DFT results

* carrollite (copper cobalt sulfide): DFT-r2SCAN electron-phonon coupling parameter λep 0.53, proportion of the total e-ph coupling strength λ carried by the three lowest-lying branches 27 %, critical temperature for superconductivity 2.1 K, superconducting critical temperature Tc (anisotropic calculation) 2.1 K, McMillan Tc 2.5 K, Allen–Dynes Tc 2.5 K; vs observed: superconducting temperature 4.2 K (by resistivity, susceptibility and heat capacity, on a polycrystal)
* ZrNbCr2Ge2 (space group P4mm): DFT-PBEsol enthalpy of formation -0.39 eV atom⁻¹